Calculated properties

We ran r²SCAN on a HfTi₂N₃(100) slab in Cmmm and found that its workfunction is 2.4 eV.

We ran DFT-LDA on ordered PbS₀.₂₅Se₀.₅Te₀.₂₅ in P4/mmm and found that its Hill shear modulus is 30.79 GPa, its Young's modulus E in the Hill approximation is 78.57 GPa, its c11 is 99.54 GPa, its c12 is 66.00 GPa, its c13 is 11.52 GPa and its c33 is 149.1 GPa.

We ran HSE on YMn₂SnSi in Cmcm and found that its formation energy per atom is -0.4 eV per atom.

We ran r2SCAN with HSE06 band edges on the point defect Hᵢ in BaZn(BO₃)F in P-6 (at the chemical potential limit most favorable to the defect) and found that its E_form (EF at midgap) is 1.19 eV.

We ran r²SCAN on amorphous In48Zn40Si12 oxide (remark: a learned potential made the glass) and found that its εs is 14.025.

When Sr₄Ta₂O₉ in P6₃/m is calculated with r²SCAN, the formation energy per atom is -3.3 eV per atom.

We ran r2SCAN+rVV10 with HSE06 band edges on the point defect Al_Si in AgAlSiSe₄ in I-4 (at the chemical potential limit most favorable to the defect) (remark: further charges may be stable) and found that its formation energy at the VBM for charge state -1 is 1.19 eV.

When Sc₆Ru₅As in Immm is calculated with r²SCAN, the single-crystal elastic constant C44 is 57.2 GPa, the single-crystal elastic constant C55 is 82.4 GPa and the single-crystal elastic constant C66 is 57.7 GPa.

When In₃B₂AsSb₄ in R3m is calculated with PET-OMAD-S (machine-learned potential) (remark: doubtful: the cell isn't fully relaxed), the lowest ω_opt(Γ) (< 0 if imaginary) is 16.13 cm-1.

We ran r2SCAN0 on paramelaconite (Cu₄O₃) (based on the r2SCAN crystal structure) and found that its computed bandgap is 3.7 eV. Experimentally, Cu4O3 (I41/amd) has an optical gap of 1.37 eV (the onset of strong absorption, above a weaker tail, at room temperature, by optical absorption, on a film).

We ran r²SCAN on GaV4Te4Se4 in F-43m and found that its mean atomic spin moment of vanadium including its induced spin density is 1.3 μ_B.

We ran PBEsol+DMFT on Mn4Ni5 in I4/mmm (+3% biaxial strain in the (001) plane) (remark: not the ground state) and found that its largest screened d-shell local moment in the paramagnetic phase is 3.306 μ_B and its maximum instantaneous local moment of a d shell is 3.520 μ_B.

We ran HSE06 + spin-orbit coupling on half-Heusler NbRuSb in F-43m and found that its thermoelectric power of the undoped crystal at 600 K with density-of-states scattering is -775 μV K⁻¹ and its thermoelectric power of the undoped crystal at 900 K with density-of-states scattering is -525 μV K⁻¹.

We ran r2SCAN+rVV10 shifted to the HSE06 gap on C₃₂H₂₂Cl₂N₂O₄Pd in P-1 and found that its refractive index n at 52° from [100] (λ = 589 nm) is 1.71, its n(589 nm) at 9° from c is 1.99 and its refractive index n at 41° from [100] (λ = 589 nm) is 2.18.

We ran r2SCAN+rVV10 on amorphous Si81Al12B7 oxide (remark: a learned potential made the glass; the cells have voids) and found that its density is 2.19 g/cm³.

When orthorhombic Gd₂TiO₅ is calculated with r2SCAN+U with independent particles and r2SCAN+U's gap, the Abbe number is 23.3, the spread in the absorption edge across light polarizations is 0.25 eV, the high-frequency dielectric constant ε∞ in the independent-particle approximation is 4.47, the α at λ = 589 nm is 0.00 per μm and the photovoltaic efficiency limit for an absorber thickness of 50 nm is 0.0 %.

We ran r²SCAN on HfPdPtIn in F-43m and found that its average Bader volume per Hf atom is 13.0 Å³, its average Bader volume per Pd atom is 18.8 Å³, its average Bader volume per Pt atom is 22.7 Å³ and its average Bader volume per In atom is 16.1 Å³.

We ran HSE on yttrium manganite in P6₃cm and found that its computed smallest direct band-gap energy Eg,dir is 2.62 eV. Experiment gives it an optical gap of 1.28 eV (hexagonal, single crystal, 298 K, absorption edge).

When La₃NpO₈ in Cmcm is calculated with r²SCAN, the computed bandgap is 1.1 eV.

When Rh3Sn2Sb2 in P21/c is calculated with r²SCAN, the cell volume per atom is 21 Å³/atom.

When B on Si's site next to interstitial H in Si2N2O in Cmc21 is calculated with HSE (remark: B_Si–H_i(-2) is lower with its parts further apart), the pairing energy (Fermi level at the conduction band minimum, isolated defects minus complex) is -0.68 eV.

When CrMo₂Se₂S₄ in R3m (T = 600 K) is calculated with r2SCAN+rVV10, the lattice thermal conductivity (kL) is 23 W/m-K, the isotope-pure lattice thermal conductivity (LTC) is 25 W/m-K, the polycrystalline lattice thermal conductivity (100 nm grain size) is 14 W/m-K, the lattice thermal diffusivity (D_lat) is 11 mm²/s, the constant-volume volumetric heat capacity ρc_v is 2.14 MJ/(m³ K) and the anharmonic linewidth/frequency (heat-capacity-weighted, %) is 0.78.

When Cu₂AuSn in Ama2 is calculated with r²SCAN, the N(EF) including spin-orbit coupling is 0.26 per eV per atom.

When BaNiPdO4 in Imma is calculated with r2SCAN+U, the mean atomic spin moment of nickel including its induced spin density is 2 μ_B.

When Ba₂UVO₆ in R-3m is calculated with r2SCAN+U, the E above hull is 0.0 meV per atom and the density is 7.47 g/cm³.

We ran vdW-DF3-opt2 on rock-salt europium sulfide and found that its rigidity modulus μ of the isotropic aggregate is 42.8 GPa, its aggregate Young's modulus is 104 GPa, its Poisson's ratio of a randomly oriented polycrystal is 0.208, its c11 is 159 GPa, its c12 is 8.9 GPa and its c13 is 8.9 GPa. In experiments on it, the C11 is 131 GPa (cubic, 77 K) and the C12 is 11 GPa (cubic, 77 K).

When LiUO3 in R3c is calculated with r2SCAN+U and HSE06, the wavenumber of the highest-lying longitudinal polar phonon is 742 cm-1.

We ran r²SCAN on a Sc₃IrGa₃Si₂(10-10) slab in P-62m (outermost layer Sc, subsurface Si) and found that its surface energy γ is 1.4 J/m².

We ran r²SCAN on Ca₃Al₃N₅ in P-1 and found that its shortest Al–N distance is 1.85 Å and its shortest Ca–N distance is 2.32 Å.

When Y₄NiGe₈ in Pmm2 is calculated with r²SCAN, the ħω_p (intraband, unscreened) is 4.21 eV, the smallest principal Drude plasma energy ħω_p is 1.90 eV, the first (lowest) plasmon energy is 15.74 eV, the opaque-surface solar absorptance α_sol is 43 %, the VLT (10 nm film) is 27 % and the hyperbolic spectral bandwidth Δ(ħω) is 0.00 eV.

When LaTaNbIr₂ in I-4m2 is calculated with DFT-LDA, the density of states N(E) averaged over approximately EF ± 0.2 eV is 0.654 states/eV per atom.

When silicon ditelluride in Ibam (+0.75% (001) biaxial strain) is calculated with r2SCAN+D3(BJ), the lowest ω_opt(Γ) (< 0 if imaginary) is 42.13 cm-1.